Calculated properties

Pt5ZnAl2 in Cmmm by DFT (r2SCAN) -> Pt 5d contribution to N(EF) in states per eV per Pt atom 0.15, Zn 3d contribution to N(EF) in states per eV per Zn atom 0.004, Al 3p contribution to N(EF) in states per eV per Al atom 0.090
LiHSe in Ama2 by r²SCAN+D4 -> static dielectric constant κ 5.0
MgZr2C in R-3m by DFT (r2SCAN) -> color coordinate L* 78, CIE 1976 a* coordinate -4, b* coordinate in CIELAB colour space 10, chroma in the CIE L*a*b* colour space 11
LaNiAuSi2 in I-4m2 by DFT (r2SCAN) -> free-carrier plasma frequency 4.90 eV, r.m.s. Fermi speed 6.23 ×10⁵ m/s, resistivity–mean free path product (ρλ) 13.0 ×10⁻¹⁶ Ω m², smallest principal plasma frequency 4.44 eV, largest principal plasma frequency 5.72 eV, product of resistivity and electron mean free path along the most favourable axis 9.71 ×10⁻¹⁶ Ω m²
MgZnSi2P4 (110) in I-4, P-terminated, with MgSi beneath, from the bulk band edges by DFT (r2SCAN) -> surface ionization potential 5.39 eV
YMoN3 in Ama2, holes by r²SCAN with spin–orbit coupling (remark: The undoped crystal's own electrons and holes change the coefficient by 10 μV/K or more up to 10¹⁸ per cm³ at 900 K, and the second set's often at heavier doping and lower temperature too. Those values hang on the gap, and on giving electrons and holes the same relaxation time. r2SCAN usually makes a gap too narrow. HSE06 gives these bands a gap of 1.98 eV) -> Seebeck coefficient α for a doping density of 1e+18/cm³ at 300 K 661 μV/K, Seebeck coefficient α for a doping density of 1e+19/cm³ at 300 K 463 μV/K, Seebeck coefficient α for a doping density of 1e+20/cm³ at 300 K 274 μV/K, Seebeck coefficient α for a doping density of 1e+21/cm³ at 300 K 120 μV/K
MoTc2 in I4/mmm, spin-paired calculation by DFT (r2SCAN) -> crystallographic density Dx 10.88 g/cm3, cohesive energy Ec 5.93 eV atom⁻¹, density of states at the Fermi level 1.034 per eV per atom
Ti4RhAg in P4/mmm by hybrid DFT (HSE06) -> calculated band-gap energy 0.00 eV
anti-post-perovskite V3PN by DFT (r2SCAN) -> phonon cutoff frequency 679 cm^-1, average phonon frequency 322 cm^-1, equivalent Debye temperature for the first phonon frequency moment 617 K, maximum phonon gap width Δω_max 102 cm^-1, zero-point vibrational energy 59.8 meV atom⁻¹, cv at 298 K 0.508 J/g·K [measured: Debye temperature 489 K (polycrystal, calorimetric, T^3 term of low-temperature heat capacity)]
In2Te5 in I4/m, (001) biaxial strain, ε = -4.5% by HSE12s (remark: without LO-TO splitting) -> highest phonon wavenumber at q = 0 (without LO–TO splitting) 198 cm^-1
Ni2Rh9Ir in P4/mmm by DFT (r2SCAN) -> calculated band-gap energy 0.00 eV
CuSO4 in P21/m by r²SCAN+rVV10 -> mean phonon frequency ⟨ω⟩ for Cu atoms 185 cm^-1, mean phonon frequency ⟨ω⟩ for S atoms 652 cm^-1, mean phonon frequency ⟨ω⟩ for O atoms 506 cm^-1
Ta3NbC2 in Pm by hybrid DFT (HSE06) -> calculated band-gap energy 0.00 eV
orthorhombic Sb2Se3 (100) with a hexagonal Zr (0001) overlayer by r²SCAN+rVV10 (remark: this method failed a lab check: work of separation) -> W_sep 2.75 J/m2
Rb2Hg3Pb2S8 in P-1 by MS0 (remark: doubtful: it includes the strain energy of another functional's geometry) -> formation enthalpy -0.42 eV atom⁻¹
Mg6SnO8 in Fm-3m, Mg vacancy defect (VMg), Δμ at the growth limit of lowest defect ΔHf by r²SCAN with HSE06 band edges (remark: The perfect crystal gains by a distortion that a defect or a carrier set off in another calculation, so it is probably unstable at 0 K, and these numbers are for the undistorted form) -> formation energy with the Fermi level at midgap 1.25 eV
Cu2CdSnTe2Se2 in Fmm2, electrons as charge carriers by HSE06 with spin–orbit coupling -> Seebeck coefficient α for a doping density of 1e+18/cm³ at 300 K -270 μV/K, Seebeck coefficient α for a doping density of 1e+19/cm³ at 300 K -127 μV/K, Seebeck coefficient α for a doping density of 1e+20/cm³ at 300 K -40 μV/K
ScCo3C in Pm-3m by DFT (r2SCAN) -> Sc 3d contribution to N(EF) in states per eV per Sc atom 0.23, Co 3d contribution to N(EF) in states per eV per Co atom 0.49, C 2p contribution to N(EF) in states per eV per C atom 0.29
Ca2Au5Ga2 in P4/mmm by DFT (r2SCAN) -> spectral width of the indefinite-permittivity range 0.00 eV, mean ε2 over 800–2500 nm (interband only, no Drude term) 42
NaCuHfSeS2 in Cmcm by DFT (r2SCAN) -> energy above hull (E_hull) 16 meV atom⁻¹, cohesive energy Ec 4.63 eV atom⁻¹, crystallographic density Dx 5.54 g/cm3, formation enthalpy with spin-orbit coupling -1.329 eV atom⁻¹
Cd3HgZn2Te6 in Cm by Stillinger-Weber (force field) -> lowest q = 0 optical phonon frequency ν_opt (minus sign if imaginary) 44.02 cm^-1
Ag8SiS6 in Pmn21 by DFT (r2SCAN) -> electron effective mass m* 0.19 m_0
Pd4In in Imma by DFT (PBEsol) -> mean atomic volume 15.6 Å³ per atom
TaPd6Cu5 in Cmmm by DFT (r2SCAN) -> Im ε_inter at ħω = 3 eV 13, Im ε_inter at ħω = 5 eV 5.9
Sc2SSe2 in Immm by DFT (PBEsol) -> B0 55 GPa
Ba2SiTe2Se2 in P21/m by r²SCAN+rVV10 -> 44 component of the elastic stiffness tensor in Voigt notation 19.2 GPa, 55 component of the elastic stiffness tensor in Voigt notation 21.0 GPa, 66 component of the elastic stiffness tensor in Voigt notation 11.9 GPa, 15 component of the elastic stiffness tensor in Voigt notation -13.1 GPa, 25 component of the elastic stiffness tensor in Voigt notation 0.3 GPa, 35 component of the elastic stiffness tensor in Voigt notation 6.7 GPa
Li2GeO3 (100) in Cmc21 by DFT (r2SCAN) -> surface ionization potential 6.48 eV
K2MgUTe4 in P2/m by hybrid DFT (HSE06) -> calculated Eg^dir 1.95 eV
Ba2PdPtZn6 in Fm-3m by DFT (r2SCAN) -> shortest Pd–Zn bond length 2.44 Å, shortest Pt–Zn bond length 2.45 Å, shortest Ba–Zn bond length 3.46 Å
Na2VO(SO4)2 in P212121 by r²SCAN+U -> conduction-band density-of-states effective mass 12 m_0, effective density of states in the conduction band at 300 K 1.1e+21 per cm³, energy offset of the next same-spin conduction band 0.00 eV, energy of the opposite-spin conduction band minimum above the CBM 0.75 eV, valence-band hole effective mass 11 m_0, mh* (DOS) 8.6 m_0
Ac2GeMoO8 in I-4 by DFT (r2SCAN) -> electron effective mass m* 4.90 m_0
Mg2ZrPbO6 in R3 by HSE06+BSE -> Eb^exc of the direct-exciton ground state 0.645 eV, lowest bright exciton energy 3.472 eV, refractive index at 589 nm including excitonic effects 2.208